formula & symmetry & functional & estimated ΔE_Stokes(Ce³⁺) [eV] & estimated FWHM of each of the two Ce³⁺ emission bands at 300 K [meV] \\
\hline
Ba4SrH4(CN2)3 & P4/mbm & an estimate of Ce³⁺'s light (PBEsol ΔSCF and a learned potential's force constants) & 0.68 & 434 \\
Gd8Lu4Al17Si3O45N3 & P1 & an estimate of Ce³⁺'s light (r²SCAN+U ΔSCF and a learned potential's force constants) & 0.34 & 255 \\
YSeBr & Pmmn & an estimate of Ce³⁺'s light (r²SCAN+U ΔSCF and a learned potential's force constants) & 0.29 & 206 \\